Simulation summary

cubic Sc<sub>2</sub>TcH<sub>6</sub> [Fm-3m]
functional: DFT (r2SCAN)
remark: the magnetic order is undecided
magnetization M: 0.07 μ_B/atom

rhombohedral BiAsTeSe<sub>2</sub> [R3m]
functional: HSEsol
magnetization M: 0.00 μ_B/atom

monoclinic FeRh<sub>2</sub>Ir [Cm]
functional: DFT (r2SCAN)
magnetization M: 0.00 μ_B/atom

cubic MnFeNiGa [F-43m]
functional: WC
magnetization M: 1.00 μ_B/atom
measured: saturation moment per atom 0.8625 μB (5 K, SQUID magnetometry)